Simulation summary

1. NbF$_{4}$ (I4/mmm): rSCAN calculated band gap 0.00 eV
2. Sr$_{4}$Cu$_{2}$O$_{7}$ (P2$_{1}$/c): GW (G0W0 from r²SCAN) calculated band gap 2.00 eV
3. rhombohedral Lu$_{6}$MoO$_{12}$: rMS-RPBEl calculated band gap 2.08 eV
4. Hg4LaZn (Pmma): HSE06 hybrid DFT calculated band gap 0.00 eV
5. GaBiSe$_{2}$Te (P3m1), +0.8% biaxial strain in the (0001) plane: PBEsol+D3(BJ) calculated band gap 0.00 eV
6. AgAuPbO$_{2}$ (C2/c): SCAN+rVV10 calculated band gap 0.63 eV
7. Zn$_{3}$InAlO$_{6}$ (R3m): r2SCAN meta-GGA calculated band gap 1.87 eV
8. PdNi$_{7}$Si$_{8}$ (Cm): DFT-LDA calculated band gap 0.00 eV
9. Zn$_{3}$In$_{2}$S$_{6}$ (P3m1), on the r2SCAN+rVV10 structure: HSE06 hybrid DFT calculated band gap 0.77 eV; vs measured: band gap = 2.8 eV (optical absorption)
10. Lu$_{2}$SeS$_{2}$ (Fddd): HSE06 hybrid DFT calculated band gap 2.15 eV
11. K3NaSn3Se8 (P4/nbm), on the r2SCAN+rVV10 structure: mBJ calculated band gap 2.25 eV; vs measured: K3NaSn3Se8 (tetragonal): band gap = 2.2 eV
12. BaNi$_{3}$V$_{2}$O$_{8}$(OH)$_{2}$ (R$\bar{3}$m): HSE06 hybrid DFT calculated band gap 3.83 eV
13. Ti$_{3}$Ru$_{4}$Al (R$\bar{3}$m): HSE06 hybrid DFT calculated band gap 0.00 eV
14. PtAuIn$_{2}$ (P$\bar{3}$m1): r2SCAN meta-GGA calculated band gap 0.00 eV
15. Fe$_{4}$Pt$_{15}$Cu (P4/mmm): r2SCAN meta-GGA calculated band gap 0.00 eV
16. Ba$_{2}$MoN$_{3}$ (Cmce): HSE06 hybrid DFT calculated band gap 0.00 eV
17. LaTeCl (Pnma): DD-r²SCANH calculated band gap 1.92 eV
18. AlPO$_{4}$ (P4$_{2}$/mmc): HSE06 hybrid DFT calculated band gap 4.98 eV; vs measured: AlPO4 (phase not stated): optical gap = 8.1 eV
19. SrLa$_{2}$WO$_{7}$ (P2$_{1}$/c): HSE06 hybrid DFT calculated band gap 4.51 eV
20. LiTiSi2O6 (C2/c), (110) surface, 12.6 Å film: HSEsol (remark: doubtful: the result may owe much to the strain of another method's geometry) calculated band gap 2.17 eV
21. C$_{22}$H$_{18}$CoN$_{2}$O$_{10}$ (P$\bar{1}$): HSE06 hybrid DFT calculated band gap 3.05 eV
22. Ti$_{8}$IrSn$_{2}$ (Immm): r2SCAN meta-GGA calculated band gap 0.00 eV
23. Zn$_{2}$S$_{3}$ (P2$_{1}$): r²SCAN+rVV10 calculated band gap 1.97 eV
24. C$_{15}$H$_{9}$BF$_{2}$O$_{3}$ (P$\bar{1}$): HSE06 hybrid DFT calculated band gap 2.57 eV